Computed values

Q: What does r2SCAN+rVV10 give for a-SnGaZnOx (Sn:Ga:Zn = 64:27:9) (remark: a learned potential made the glass)?
A: The clamped-ion relative permittivity is 4.14 and the static dielectric constant is 15.1.

Q: What does HSE06 give for Mg3MoN4 (space group P-43m) (temperature: 300)?
A: The κL,c (300 K, BTE, HSE06) is 46.44 W/m·K.

Task: estimate the r2SCAN+rVV10 result for C11H16O3 (space group C222_1, No. 20).
Answer: average electron effective mass 14.00 m₀

Q: What does G0W0 with spin-orbit coupling give for UO3 (space group Pnma, No. 62)?
A: The computed band gap is 3.45 eV.
As measured, UO3 (Pm-3m) has a band gap of 2.17 eV (experimental value quoted from Idriss).